* MnPtZn2 in I4/mmm, no. 139: r²SCAN + spin-orbit coupling MAE density 4.17 MJ/m³, anisotropy energy E_ani 1.5 meV per magnetic atom
* BaCaSnSb2 in Cmc21: r²SCAN+rVV10 mean Bader effective charge QB of Ba 1.31 e, mean Bader effective charge QB of Ca 1.41 e, mean Bader effective charge QB of Sn 0.02 e, mean Bader effective charge QB of Sb -1.37 e
* Ga8P3As5 in P2, no. 3, neutral phosphorus-site vacancy (V_P) (site 2 of 2), 32 atoms per supercell: r²SCAN+rVV10 theoretical energy gap between occupied and unoccupied states 0.000 eV
* ZnGeAsP in I212121, holes: r²SCAN + spin-orbit coupling (remark: The undoped crystal's own electrons and holes change the coefficient by 10 μV/K or more up to 10¹⁸ per cm³ at 900 K, and the second set's often at heavier doping and lower temperature too. Those values hang on the gap, and on giving electrons and holes the same relaxation time. r2SCAN usually makes a gap too narrow. HSE06 gives these bands a gap of 1.60 eV) (PF/τ)_max (300 K, abs(S) ≥ 100 μV/K) 9.2 ×10¹⁰ W/(m K² s), (PF/τ)_max (600 K, abs(S) ≥ 100 μV/K) 36 ×10¹⁰ W/(m K² s)
* YScO3(001) with an Au(110) overlayer: r²SCAN+rVV10 with HSE06 band edges (remark: this method failed a lab check: a barrier's change between two metals on one substrate) n-type Schottky barrier height 4.25 eV, p-type Schottky barrier height 2.06 eV
* LaY2Al6 in P6/mmm: r2SCAN meta-GGA aluminum electric field gradient (Vzz) 1.89 ×10²¹ V/m², asymmetry parameter η of the Al EFG tensor 0.46, absolute value of eQV_zz/h at the aluminum nucleus 6.70 MHz, highest-frequency Al NQR line 1.93 MHz
* Ag2Al2Te3Se in C2, no. 5: r²SCAN + spin-orbit coupling Seebeck coefficient α (undoped, direction of maximum σ, T = 900 K) -579 μV K⁻¹, Seebeck coeff. (intrinsic, 2nd most conductive direction, 900 K) -621 μV K⁻¹, undoped Seebeck coefficient along the third-best conducting direction at 900 K -630 μV K⁻¹
* BaRhTeO6 in P312, no. 149: LDA+SOC theoretical energy gap 0.00 eV
* Sc3RhIn3Si2 in P-62m, no. 189: r2SCAN meta-GGA interband imaginary permittivity ε″ at 3 eV 19, interband imaginary permittivity ε″ at 5 eV 9.4
* Fe6Ge5 in C2/m, no. 12: r2SCAN meta-GGA ω_max 327 cm^-1, average phonon frequency 182 cm^-1, Debye characteristic temperature from the first moment of the phonon spectrum 349 K, widest phononic band gap 0 cm^-1, zero-point energy 33.8 meV per atom, specific heat capacity at constant volume cV (T = 298 K) 0.366 kJ/(kg K)
* InSbSe in Cm, no. 8, temperature: 300 K: r²SCAN+rVV10 lattice heat conductivity 3.0 W/m·K, lattice thermal conductivity κ_pure of isotopically pure material 3.0 W/m·K, lattice thermal conductivity at a grain size of 100 nm 1.9 W/m·K, lattice thermal diffusivity 2.2 mm²/s, constant-volume heat capacity 1.36 MJ/(m³ K), mode-heat-capacity-weighted average anharmonic linewidth as a percentage of frequency 1.1
* CaAl2O4 in P63, no. 173: an estimate of Ce³⁺'s light (r²SCAN+U ΔSCF and a learned potential's force constants, scaled to measurement) estimated photon energy of 5d → 4f emission from trivalent cerium 3.52 eV
* TaMnFeSn in F-43m, no. 216, temperature: 300 K: r2SCAN meta-GGA median phonon MFP for thermal transport 40 nm, median velocity of the phonons responsible for heat conduction 2.4 km/s, median phonon lifetime (heat-carrying modes) 17 ps
* MgAl2Cl8 in C2/c, no. 15: r²SCAN+rVV10 shortest Al–Cl distance 2.09 Å, shortest Mg–Cl distance 2.50 Å
* Ca2MgMoN4 in Pmn21, no. 31: r2SCAN meta-GGA n-type DOS effective mass 3.7 mₑ, effective density of states at the conduction band edge at 300 K 1.8e+20 cm^-3, splitting between the lowest and second-lowest conduction bands 0.19 eV, effective mass of a hole (m*h) 2.5 mₑ, density of states effective mass of holes 3.3 mₑ, effective density of states in the valence band at 300 K 1.5e+20 cm^-3
* K2PtCl4(001) with a NbP(001) overlayer: r²SCAN+rVV10 with HSE06 band edges (remark: this method failed a lab check: a barrier's change between two metals on one substrate) n-type Schottky barrier height 0.436 eV, p-type Schottky barrier height 2.63 eV
* L12 FePd3 in Pm-3m: r2SCAN meta-GGA saturation magnetic polarisation Js 0.90 T, degree of spin polarisation at the Fermi energy -48 %; vs observed: saturation moment per atom = 1.09 μB (experimental moment per formula unit)
* Sn3SbTe2 in Immm, no. 71: r²SCAN+rVV10 mean Bader effective charge QB of Sn 0.58 e, mean Bader effective charge QB of Sb -0.47 e, mean Bader effective charge QB of Te -0.63 e
* Rb3AsO3 in P213, no. 198: r2SCAN meta-GGA Bader volume averaged over Rb sites 26.7 Å3, Bader volume averaged over As sites 23.0 Å3, Bader volume averaged over O sites 17.7 Å3
* Sr2SnSbP in P21/m: r²SCAN + spin-orbit coupling (remark: The undoped crystal's own electrons and holes change the coefficient by 10 μV/K or more up to 10¹⁸ per cm³ at 600 K and up to 10¹⁹ at 900 K, and the second set's often at heavier doping and lower temperature too. Those values, of which some even have their sign reversed, hang on the gap, and on giving electrons and holes the same relaxation time. r2SCAN usually makes a gap too narrow. HSE06 gives these bands a gap of 0.83 eV) S (undoped, τ ∝ 1/DOS, 600 K) -545 μV K⁻¹, S (undoped, τ ∝ 1/DOS, 900 K) -369 μV K⁻¹
* cubic Laves phase SrPd2 in Fd-3m, (110) surface, ending in Pd over SrPd: r2SCAN meta-GGA work function φ 3.76 eV
* NaZn4As3 in R-3m, no. 166: r²SCAN + spin-orbit coupling (remark: The undoped crystal's own electrons and holes change the coefficient by 10 μV/K or more up to 10¹⁹ per cm³ at 600 K and up to 10²⁰ at 900 K, and the second set's often at heavier doping and lower temperature too. Those values, of which some even have their sign reversed, hang on the gap, and on giving electrons and holes the same relaxation time. r2SCAN usually makes a gap too narrow. HSE06 gives these bands a gap of 0.66 eV) conductivity-to-relaxation-time ratio (undoped, a direction, 300 K) 0.0094 ×10¹⁸ per Ω m s, conductivity-to-relaxation-time ratio (undoped, a direction, 600 K) 0.53 ×10¹⁸ per Ω m s, conductivity-to-relaxation-time ratio (undoped, a direction, 900 K) 2.7 ×10¹⁸ per Ω m s, intrinsic c-axis conductivity per unit relaxation time (σc/τ) at T = 300 K 0.0033 ×10¹⁸ per Ω m s, intrinsic c-axis conductivity per unit relaxation time (σc/τ) at T = 600 K 0.19 ×10¹⁸ per Ω m s, intrinsic c-axis conductivity per unit relaxation time (σc/τ) at T = 900 K 0.83 ×10¹⁸ per Ω m s
* MgMnNi4Al2 in I4/mmm, no. 139: r2SCAN meta-GGA theoretical energy gap 0.00 eV
* BP(110)/SiC(110) (F-43m) heterointerface: r²SCAN+rVV10 with HSE06 band edges (remark: this method missed its lab check) CBO (BP relative to SiC) 1.29 eV
* BaAuCrTe3 in P21/m, no. 11: HSE06 hybrid DFT theoretical Eg^dir 0.39 eV
* Ag8GaAl2 in C2/m, no. 12: r2SCAN meta-GGA ħω_p (intraband, unscreened) 7.12 eV, minimum unscreened plasma energy over polarizations 7.01 eV, −ε1/ε2 at 633 nm 1.3, opaque-surface solar absorptance α_sol 21 %, T_lum (film thickness 10 nm) 31 %, hyperbolic spectral bandwidth Δ(ħω) 0.00 eV
* MgCr2V2S8 in Imm2, no. 44: r2SCAN meta-GGA B0 66 GPa
* LaCu2InO4 in P-3m1: r2SCAN meta-GGA slope of Eg versus pressure 46.4 meV/GPa, theoretical volume deformation potential of the band gap aV -5.14 eV, theoretical V(∂Eg^dir/∂V) -6.15 eV, incompressibility K 111 GPa
* LiLuF4 in I41/a, no. 88: HSE06 hybrid DFT theoretical Eg^dir 10.02 eV; vs observed: band gap = 11.0 eV (scheelite)
* BaRhSi3 in I4mm, no. 107: HSE06 hybrid DFT density of states N(E) averaged over approximately EF ± 0.2 eV 0.327 states/eV per atom
* WMn4SiB2 in I4/mcm, no. 140, (001) surface: r2SCAN meta-GGA work function φ 4.85 eV
* Na3Y2BiSe6 in C2/m, no. 12: r²SCAN+rVV10 electron effective mass at 10° from [101] 0.67 mₑ, b-axis electron effective mass 0.78 mₑ, electron effective mass at 11° from [10−1] 0.93 mₑ